{"compound": "monoclinic K₃Er₂YS₆", "space_group": "C2/m, #12", "method": "r2SCAN+rVV10", "electron occupation of the 3p subshell per potassium atom": 6.0, "potassium 3p band centre (filled states only, valence band top at zero) [eV]": -12.76, "electron occupation of the 5d subshell per erbium atom": 1.8, "electron occupation of the 4d subshell per yttrium atom": 1.7, "electron occupation of the 3p subshell per sulfur atom": 4.9, "sulfur 3p band centre (filled states only, valence band top at zero) [eV]": -1.50}
{"compound": "tetragonal Ta₂NbSb", "space_group": "P4₂/mmc, #131", "method": "DFT-r2SCAN", "ρλ product along the least favorable axis [×10⁻¹⁶ Ω m²]": 32.6}
{"compound": "GaP", "method": "revPBE+D3", "remark": "without LO-TO splitting", "ω_max(Γ) [1/cm]": 367, "experimental value": "highest zone-centre phonon = 366 cm⁻¹ (300 K, infrared reflectivity)"}
{"compound": "Cd6S5Se", "space_group": "R3m", "method": "PET-MAD-S 1.6 (machine-learned potential)", "average volume per atom [A^3/atom]": 25.9}
{"compound": "orthorhombic Ho₃Pt₂Ga₉", "space_group": "Immm, #71", "system": "neutral vacant holmium site, site 4i at 0 0 0.32, Ho-rich", "method": "DFT-r2SCAN", "unrelaxed defect formation energy [eV]": 3.48, "change in total magnetization ΔM (4f moments not counted) [μ_B]": 0.0}
{"compound": "Ta5W4Cr", "space_group": "P4/mmm", "method": "DFT-r2SCAN", "ρ [g/cm³]": 17.1}
{"compound": "trigonal ordered PtSe₁.₅S₀.₅", "space_group": "P3̄m1, #164", "system": "at 600 K", "method": "r2SCAN+rVV10", "median speed of heat-carrying phonons along the highest-κ direction [km s⁻¹]": 2.1, "median τ of heat-carrying phonons along the κ_max direction [ps]": 19}
{"compound": "triclinic Ni₁₃As₂", "space_group": "P1̄, #2", "method": "DFT-r2SCAN", "N(E_F) [per eV per atom]": 1.12}
{"compound": "rutile MnF₂", "space_group": "P4₂/mnm, #136", "method": "r2SCAN+D3", "remark": "D3 may have made this false", "polycrystalline shear modulus G [GPa]": 27.8, "isotropic Young's modulus [GPa]": 76.3, "isotropic transverse contraction ratio": 0.372, "elastic stiffness constant C11 [GPa]": 109, "elastic stiffness constant C12 [GPa]": 93.4, "elastic stiffness constant C13 [GPa]": 82.0, "experimental value": "shear modulus = 29.99 GPa (rutile, 293 K, Hill average of single-crystal constants, pulse ultrasonic), Poisson's ratio = 0.341 (rutile, 300 K, Hill average of single-crystal constants, pulse ultrasonic), C11 = 101.9 GPa (295 K, average of earlier room-temperature measurements), C12 = 81.6 GPa (rutile, single crystal, ultrasonic light diffraction), C13 = 70.9 GPa (295 K, average of earlier room-temperature measurements)"}
{"compound": "monoclinic ordered CuAlTe₀.₅Se₁.₅", "space_group": "C2, #5", "system": "nitrogen incorporated on the tellurium sublattice, in the growth that favours it most", "method": "r2SCAN with HSE06 band edges", "energy of formation for net charge 0 with the electron chemical potential at the VBM [eV]": 3.08, "energy of formation for net charge -1 with the electron chemical potential at the VBM [eV]": 3.16}
{"compound": "4H-SiC", "system": "vacant silicon site paired with gallium incorporated on the silicon sublattice", "method": "DFT-HSE06", "remark": "Ga_Si–v_Si(-4) may not be converged; Ga_Si–v_Si can rearrange into a lower defect; v_Si can rearrange into a lower defect", "pair binding energy (positive = bound) for (Ga_Si–Va_Si)⁴⁻ formed from Ga_Si⁻ + Va_Si³⁻ [eV]": -1.15}
{"compound": "monoclinic Ge(TeO₃)₂", "space_group": "P2₁/c, #14", "system": "germanium antisite on the tellurium site", "method": "r2SCAN with HSE06 band edges", "remark": "further charges may be stable", "ZPL (h⁺ capture at q = -1) [eV]": 3.02, "d_FC (hole capture, initial charge state -1) [eV]": 1.30, "average phonon energy for hole capture in charge state -1 [meV]": 49, "HR factor S, lower limit (h⁺ capture, charge state -1)": 26.4, "ΔE_b (classical, nonradiative hole capture, q = -1) [eV]": 0.56, "vertical emission energy for radiative hole capture by the -1 state [eV]": 1.72}
{"compound": "RbPd2F6", "space_group": "Fd-3m", "method": "DFT-r2SCAN", "enthalpy of formation [eV atom⁻¹]": -1.83}
{"compound": "orthorhombic Mg₃Cu₅", "space_group": "Cmmm, #65", "method": "DFT-r2SCAN", "N(E_F) [per eV per atom]": 0.30}
{"compound": "monoclinic C₃H₄KN₇O", "space_group": "P2₁, #4", "method": "r2SCAN+rVV10 shifted to the HSE06 gap", "static refractive index n(0)": 1.71, "optical dielectric constant": 2.94, "refractive index at 589 nm": 1.74, "long-wavelength birefringence": 0.375, "Δn at 589 nm": 0.411, "reciprocal dispersive power": 33}
{"compound": "orthorhombic Ti₂TaSi₆", "space_group": "C222, #21", "method": "optB86b-vdW", "electronic density of states near the Fermi level (within about 0.2 eV) [states/eV per atom]": 0.300}
{"compound": "monoclinic KIn₄S₅Cl", "space_group": "P2₁/m, #11", "method": "DFT-r2SCAN", "E_above_hull [meV/atom]": 0.0, "cohesive energy [eV atom⁻¹]": 3.43, "ρ [g/cm³]": 4.29}
{"compound": "hexagonal YScO₃", "space_group": "P6₃cm, #185", "system": "vacant yttrium site, site 4b at 1/3 2/3 0.04, in the growth that favours it most", "method": "r2SCAN with HSE06 band edges", "energy of defect formation with the Fermi level at the gap centre [eV]": 3.74}
{"compound": "rhombohedral BaCoZnAl", "space_group": "R3m, #160", "system": "+1.5% biaxial strain in the (11-20) plane", "method": "CHGNet 0.3.0 (machine-learned potential)", "strain energy per atom [meV/atom]": 1.999, "average in-plane stress (tensile positive) [GPa]": 0.912}
{"compound": "trigonal ordered Rb₀.₅K₁.₅NaSb", "space_group": "P3m1, #156", "method": "DFT-HSE06", "computed minimum direct band gap [eV]": 0.892}
{"compound": "monoclinic GdMoO₄Cl", "space_group": "C2/m, #12", "method": "DFT-r2SCAN", "linear pressure coefficient of E_g [meV/GPa]": 1.2, "computed bandgap volume deformation potential α_V [eV]": -0.09, "computed direct-gap volume deformation potential a_V [eV]": -0.84, "slope of ln(magnetic moment) vs. ln(volume)": 0.01, "bulk modulus under hydrostatic loading [GPa]": 74.8}
{"compound": "monoclinic AgV₄S₈", "space_group": "C2/m, #12", "method": "DFT-r2SCAN", "electron occupation of the 4d subshell per silver atom": 9.7, "occupied Ag 4d band centre relative to E_F [eV]": -3.74, "electron occupation of the 3d subshell per vanadium atom": 3.7, "occupied V 3d band centre relative to E_F [eV]": -2.57, "electron occupation of the 3p subshell per sulfur atom": 4.6, "occupied S 3p band centre relative to E_F [eV]": -3.32}
{"compound": "hexagonal Hf₆FeSi₂", "space_group": "P6̄2m, #189", "method": "DFT-r2SCAN", "Hf 5d partial density of states at the Fermi level per eV per Hf atom": 0.83, "Fe 3d partial density of states at the Fermi level per eV per Fe atom": 0.89, "Si 3p partial density of states at the Fermi level per eV per Si atom": 0.17}
{"compound": "hexagonal HfNi₂As", "space_group": "P6₃/mmc, #194", "method": "DFT-r2SCAN", "electron occupation of the 5d subshell per hafnium atom": 3.1, "occupied Hf 5d band centre relative to E_F [eV]": -3.03, "electron occupation of the 3d subshell per nickel atom": 8.9, "occupied Ni 3d band centre relative to E_F [eV]": -2.33, "electron occupation of the 4s subshell per arsenic atom": 1.5, "occupied As 4s band centre relative to E_F [eV]": -12.68}
{"compound": "monoclinic Ag₂Mn₂GeS₆", "space_group": "C2/m, #12", "method": "DFT-r2SCAN", "bulk elastic modulus [GPa]": 43}
{"compound": "cubic MoSBr", "space_group": "F4̄3m, #216", "method": "DFT-r2SCAN", "electron occupation of the 4d subshell per molybdenum atom": 5.1, "molybdenum 4d band centre (filled states only, valence band top at zero) [eV]": -2.68, "electron occupation of the 3p subshell per sulfur atom": 4.2, "sulfur 3p band centre (filled states only, valence band top at zero) [eV]": -3.76, "electron occupation of the 4p subshell per bromine atom": 5.3, "bromine 4p band centre (filled states only, valence band top at zero) [eV]": -3.76}
{"compound": "orthorhombic Ti₅NbRu₆", "space_group": "Immm, #71", "system": "neutral titanium antisite on the ruthenium site (next to 1 Nb and 7 Ti), 24-atom cell, from the pure elements", "method": "DFT-r2SCAN", "E_f [eV]": 1.51}
{"compound": "LiCa3Cu12O16", "space_group": "Fm-3", "method": "DFT-HSE06", "remark": "the magnetic order is undecided", "magnetic moment per atom [μ_B/atom]": 0.09}
{"compound": "orthorhombic CaMgSeS", "space_group": "Amm2, #38", "system": "-3.6% uniaxial strain along [010], other dimensions held", "method": "DFT-HSE06", "min. optical phonon freq. at Γ (imag. as negative) [1/cm]": -123.7}
{"compound": "orthorhombic TiI₂Cl", "space_group": "Amm2, #38", "method": "r2SCAN+U+rVV10", "nearest-neighbour Ti–Cl distance [Å]": 2.45, "nearest-neighbour Ti–I distance [Å]": 2.80}
{"compound": "monoclinic Mn₂VO₃(PO₄)", "space_group": "Cm, #8", "system": "(010) surface, terminated by Mn over O, from the bulk band edges", "method": "DFT-HSE06", "surface IP [eV]": 6.15}
{"compound": "orthorhombic SrCaHgF₆", "space_group": "Imm2, #44", "method": "DD-PBE0", "computed minimum direct band gap [eV]": 7.550}